Calculated properties

CaLaAlSiN4 [I-4, No. 82]
functional: PBEsol ΔSCF, scaled to measurement
estimated energy of Ce³⁺'s lowest 4f-5d absorption: 2.55 eV

TaVCo [Amm2, No. 38]
functional: r2SCAN
bulk modulus: 209 GPa

tetragonal Nb5Si3 (101) on orthorhombic Ta3N5 (001)
functional: r²SCAN+rVV10
shortest distance across: 2.04 Å
interface dipole: 0.27 eV

TiGeSe6 [C2/m, No. 12]
functional: HSE06
calculated least direct gap: 0.97 eV
calculated band gap with spin-orbit coupling: 0.90 eV